HSE06 hybrid DFT gives Pb_Ag (5-fold site) in silver(I) dichromate [P-1, no. 2] (1/8 substitution) (remark: doubtful) a calculated widest DOS gap near the Fermi level E_F of 1.740 eV.
r²SCAN+D3(BJ) predicts that BiRhCl6 [C2] (remark: doubtful) has a directional harmonic mean hole mass ⟨1/m_h*⟩⁻¹ of 2.659 m0.
r2SCAN meta-GGA gives LaFe2C2 [I4/mmm, no. 139] a crystal density of 7.39 g/cm3.
r²SCAN+rVV10 gives C28H18Cl6Cu2N2O16 [P-1] a mean N Bader volume of 12.8 Å³, a mean H Bader volume of 3.4 Å³, a mean Cu Bader volume of 10.6 Å³, a mean C Bader volume of 8.4 Å³, a mean O Bader volume of 16.0 Å³ and a mean Cl Bader volume of 28.7 Å³.
r2SCAN meta-GGA gives the 99Ru Mössbauer spectrum of Ti5Ru6Al [Immm, no. 71] an average isomer shift relative to Ru metal of -0.06 mm/s.
r2SCAN meta-GGA gives ScMg2Ag [Cmcm, no. 63] an ε_2^inter(0.5 eV) of 86, an ε_2^inter(0.75 eV) of 66, an ε_2^inter(1 eV) of 33, an ε_2^inter(1.25 eV) of 32, an ε_2^inter(1.5 eV) of 27 and an ε_2^inter(2 eV) of 13.
r²SCAN+rVV10 predicts that Ba2InBiAs [P21/m] has a Drude plasma frequency of 1.80 eV, an rms Fermi velocity ⟨v_F²⟩^(1/2) of 3.29 ×10⁵ m/s, an electrical resistivity times electron MFP of 53.0 ×10⁻¹⁶ Ω m², a ħω_p,min of 0.67 eV, a largest principal value of ω_p of 2.43 eV and a ρ_0λ along the best axis of 31.0 ×10⁻¹⁶ Ω m².
r²SCAN+rVV10 gives BiBr2Cl [C2/m, no. 12] an occupied Cl 3p band centre relative to the VBM of -2.01 eV.
r²SCAN with HSE06 band edges gives Mg on In's site in Ba3In2O6 [I4/mmm] (in the growth that favours it most) an E_f(q = +1, E_F = E_VBM) of 1.01 eV.
r2SCAN meta-GGA gives ScMnZn11 [C2/m, no. 12] an orbital-resolved DOS at E_F for Sc 3d (eV⁻¹ per Sc atom) of 0.66, an orbital-resolved DOS at E_F for Mn 3d (eV⁻¹ per Mn atom) of 0.51 and an orbital-resolved DOS at E_F for Zn 3d (eV⁻¹ per Zn atom) of 0.006.
r²SCAN+rVV10 predicts that C10H9ClN4OS [P-1, no. 2] has a volume per atom of 10.4 A^3/atom.
r2SCAN meta-GGA predicts that Yb2Te4O11 [C2/c] has a C44 of 40.7 GPa, a C55 of 52.5 GPa, a C66 of 53.5 GPa, a C15 of -16.6 GPa, a C25 of -8.9 GPa and a C35 of -23.8 GPa.
r2SCAN meta-GGA gives potassium yttrium borohydride [Cmcm, no. 63] a DOS effective mass m_d* of the conduction band of 2.7 m0, an effective density of states in the conduction band at 300 K of 1.1e+20 cm⁻³, a CB1–CB2 separation of 0.00 eV, a hole effective mass m_h* of 5.0 m0, a density-of-states mass m_d* for holes of 4.4 m0 and an effective density of states in the valence band at 300 K of 2.3e+20 cm⁻³.
r²SCAN + SOC predicts that electrons in SrTe2F10 [C2/c, no. 15] has a S (300 K, doping 1e+18 cm⁻³) of -596 uV/K, a S (300 K, doping 1e+19 cm⁻³) of -398 uV/K, a S (300 K, doping 1e+20 cm⁻³) of -206 uV/K and a S (300 K, doping 1e+21 cm⁻³) of -47 uV/K.
r²SCAN+rVV10 predicts that Ca2BiSb [R3m] has a solar absorptance α_s (opaque) of 64 %, a fraction of daylight transmitted by a 10-nm-thick film of 31 %, a spectral width of the indefinite-permittivity range of 0.00 eV and an average interband contribution to Im(ε) in the 800–2500 nm range of 3.2.
r2SCAN meta-GGA predicts that NbZn16 [Cmcm] (remark: metallic, and in good metals electrons carry most of the heat) has a bulk modulus divided by modulus of rigidity of 2.62, a longitudinal acoustic velocity of 4.48 km/s, a shear wave velocity of 2.25 km/s, a mean sound speed of 2.53 km/s, a θ_D of 308 K and a minimum lattice contribution to the thermal conductivity of 0.84 W/(m·K).
r2SCAN meta-GGA predicts that Ag5TeS6 [C2/m] has an orbital-resolved DOS at E_F for Ag 4d (eV⁻¹ per Ag atom) of 0.32, an orbital-resolved DOS at E_F for Te 5s (eV⁻¹ per Te atom) of 0.22, an orbital-resolved DOS at E_F for Te 5p (eV⁻¹ per Te atom) of 0.10 and an orbital-resolved DOS at E_F for S 3p (eV⁻¹ per S atom) of 0.77.
rev-vdW-DF2 predicts that Ca2AuIn [P4/mmm, no. 123] has a density of states N(E) averaged over approximately E_F ± 0.2 eV of 0.590 states/eV per atom.
SevenNet-0 (machine-learned potential) gives scandium niobate [P2_1/c, no. 14] a volume per atom of 12.3 A^3/atom.
r2SCAN meta-GGA gives Hf2Cu2Be15 [R-3m, no. 166] a color coordinate L* of 76, an a* value of 4, a colour coordinate b* of 2 and a chroma C* of 5.
r²SCAN's bands fitted to HSE06's (with spin-orbit coupling) predicts that Cu2Zn3(AsO4)4 [P1, no. 1] has an E_g used (HSE06+SOC) of 2.03 eV.
r2SCAN meta-GGA predicts that Sr3MoO6 [P2_1/c, no. 14] has a C46 of 9.9 GPa.
HSE06 hybrid DFT gives the Li_Ga-H_i complex in beta-gallium(III) oxide (remark: the host may rearrange around Li_Ga–H_i(+2)) a M_tot (q = +2) of 1 μ_B.
HSE12 gives Pt3Rh [Pm-3m, no. 221] a density of states N(E) averaged over approximately E_F ± 0.2 eV of 1.215 states/eV per atom and an average electron speed at the Fermi level of 4.135 10⁵ m/s.
r²SCAN+rVV10 gives amorphous Hf59Sc17Zr15Si9 oxide (remark: a learned potential made the glass) a volumetric mass density of 7.34 g/cm3.
r2SCAN meta-GGA gives TiCoIrGe [I-4m2] an EFG V_zz (Ti) of -2.28 ×10²¹ V/m², a titanium electric field gradient (EFG) asymmetry parameter of 0.00, an absolute value of the nuclear quadrupole coupling constant of titanium of 13.6 MHz, a highest ν_NQR(Ti) of 2.91 MHz, an EFG V_zz (Co) of -5.15 ×10²¹ V/m² and a cobalt electric field gradient (EFG) asymmetry parameter of 0.00.
r²SCAN+rVV10 predicts that the Nb3Te4(10-10)/PrAlO3(11-20) interface, fit 2 has a closest atomic contact across the interface of 1.92 angstrom and a potential step due to the interface dipole of 0.120 eV.
DFT (PBEsol) gives Hf4AlB2Te [P-6m2, no. 187] a density of states N(E) averaged over approximately E_F ± 0.2 eV of 0.536 states/eV per atom, a Hill-averaged shear modulus G_H of 79.32 GPa, a Young's modulus (Voigt–Reuss–Hill average) of 194.9 GPa, an elastic tensor component C11 of 216.0 GPa, an elastic tensor component C12 of 71.68 GPa and an elastic tensor component C13 of 74.28 GPa.
r2SCAN meta-GGA predicts that Zr2FeCo3 [P6_3/mmc, no. 194] has a heat of formation of -0.22 eV atom⁻¹.
r2SCAN meta-GGA gives neutral V_Pt in Fe3PtNi4 [R-3m, no. 166] (supercell of 32 atoms) an average displacement of first-nearest-neighbor atoms away from the defect site of -0.076 angstrom and a largest displacement of a host atom of 0.097 angstrom.
r²SCAN+U+rVV10 gives Cs3MnBr5 [I4/mcm, no. 140] a volume per atom of 38.4 A^3/atom. Experiment gives it a volume of 39.83 Å³/atom (diffraction).
r2SCAN meta-GGA gives SrPd2GaSb [P4/nmm, no. 129] a resistivity × MFP, worst axis of 18.1 ×10⁻¹⁶ Ω m².